At the r2SCAN meta-GGA level, BaSr2O3 [P-3m1] shows a mean on site force constant (Ba) of 99 N/m, a mean on site force constant (Sr) of 111 N/m and a mean on site force constant (O) of 76 N/m. According to r²SCAN+rVV10, BiSr2NaS4 [#74] has a formation energy of -1.65 eV/atom. At the r²SCAN+rVV10 level, UCuLiTe3 [#11] shows an electrons per atom (filled shells, Cu 3d) of 9.8, a band centre from the Fermi level (filled shells, Cu 3d) of -2.99 eV, an electrons per atom (filled shells, U 6d) of 2.5, an electrons per atom (filled shells, U 5f) of 3.0, a band centre from the Fermi level (filled shells, U 5f) of -1.04 eV and an electrons per atom (filled shells, Te 5s) of 1.7. According to r²SCAN+rVV10 with HSE06 band edges, Te-site Sb (SbTe) in zinc blende magnesium telluride (Δμ at the growth limit of lowest defect ΔHf) has a formation energy with Fermi level at valence band top (charge +2) of 0.64 eV, a formation energy with Fermi level at valence band top (charge +1) of 0.70 eV, a formation energy with Fermi level at valence band top (charge 0) of 1.27 eV and a formation energy with Fermi level at valence band top (charge -1) of 2.54 eV. At the r2SCAN meta-GGA level, Cu2Hf4AsP [#6] shows a states at the Fermi level per eV per atom of its element (Hf 5d) of 0.82, a states at the Fermi level per eV per atom of its element (Cu 3d) of 0.15, a states at the Fermi level per eV per atom of its element (As 4s) of 0.010, a states at the Fermi level per eV per atom of its element (As 4p) of 0.075 and a states at the Fermi level per eV per atom of its element (P 3p) of 0.071. According to r2SCAN meta-GGA, In2Pt8Sb [#123] has a mean Bader charge (Pt) of -0.41 e, a mean Bader charge (In) of 1.16 e and a mean Bader charge (Sb) of 0.94 e. According to r²SCAN+rVV10 with HSE06 band edges, trigonal MgI2(0001) grown on hexagonal WSe2(0001) has a valence offset (film less substrate) of -1.74 eV and a conduction offset (film less substrate) of 0.984 eV. According to BEEF-vdW, Co7GeSi6 [P4/mmm] (remark: doubtful: it includes the strain energy of another functional's geometry) has a formation energy of -0.32 eV/atom. At the r²SCAN+rVV10 level, hexagonal Cd(0001) grown on cubic HfO2(111) shows a shortest distance across of 2.59 Å and an interface dipole of 0.340 eV. At the r2SCAN meta-GGA level, ZrSr2O4 [#55] shows a nearest neighbours (Zr–O) of 2.07 Å and a nearest neighbours (Sr–O) of 2.49 Å. According to DFT-LDA, PbRhF6 [R-3] has a net magnetic moment of 0.12 μB/atom. According to r2SCAN meta-GGA, Pd2CaAsP [#107] has an interband ε2 (3 eV) of 10 and an interband ε2 (5 eV) of 6.5. At the r²SCAN+U level, V2LiK3F9 [#12] shows a nearest neighbours (V–F) of 1.95 Å, a nearest neighbours (Li–F) of 2.05 Å and a nearest neighbours (K–F) of 2.77 Å. According to HSE06 hybrid DFT, Sr5Ta4O15 [P-3c1] has a calculated band gap of 5.00 eV. Experiment gives Sr5Ta4O15 (P-3m1) a band gap of 4.51 eV (powder, optical absorption). According to r2SCAN meta-GGA, Cd2MgSSe2 [#44] has a calculated smallest direct gap of 1.719 eV. According to r2SCAN meta-GGA, GaAu2La [#194] has a states at the Fermi level per eV per atom of its element (La 5d) of 0.84, a states at the Fermi level per eV per atom of its element (La 4f) of 0.096, a states at the Fermi level per eV per atom of its element (Au 5d) of 0.12, a states at the Fermi level per eV per atom of its element (Ga 4s) of 0.066 and a states at the Fermi level per eV per atom of its element (Ga 4p) of 0.89. According to DFT (PBEsol), AlY8Sb3Te4 [#166] has a formation energy of -1.20 eV/atom. According to HSE06 hybrid DFT, Ce2CaSe4 [#122] has a calculated least direct gap of 2.61 eV. At the r²SCAN+rVV10 level, the (100) α-gallium surface shows a work function of 4.50 eV. In experiments on Ga (A11, Cmce), the work function is 4.16 eV (photoelectric). According to HSE06 hybrid DFT, Ga2ZnSiN4 [#121] has a calculated smallest direct gap of 3.943 eV. According to r²SCAN+U, MgMnSi2O6 [Pbca] has an electron mass (along a) of 0.45 m_e, an electron mass (along c) of 0.48 m_e and an electron mass (along b) of 0.49 m_e. At the r2SCAN meta-GGA level, AlInLaCa [#216] shows a calculated band gap of 0.00 eV. According to r²SCAN+U+rVV10, MnCeNa2Cl8 [#10] has a mean Bader charge (Na) of 0.88 e, a mean Bader charge (Ce) of 2.22 e, a mean Bader charge (Mn) of 1.47 e and a mean Bader charge (Cl) of -0.68 e. At the r2SCAN meta-GGA level, RuAsTe [#4] shows an energy above hull of 82 meV/atom, a cohesive energy of 4.20 eV/atom, a density of 8.43 g/cm³ and a formation energy with spin-orbit coupling of -0.386 eV/atom. As measured, RuAsTe (arsenopyrite type, P21/c) has a density of 8.58 g/cm³ (298 K, X-ray density).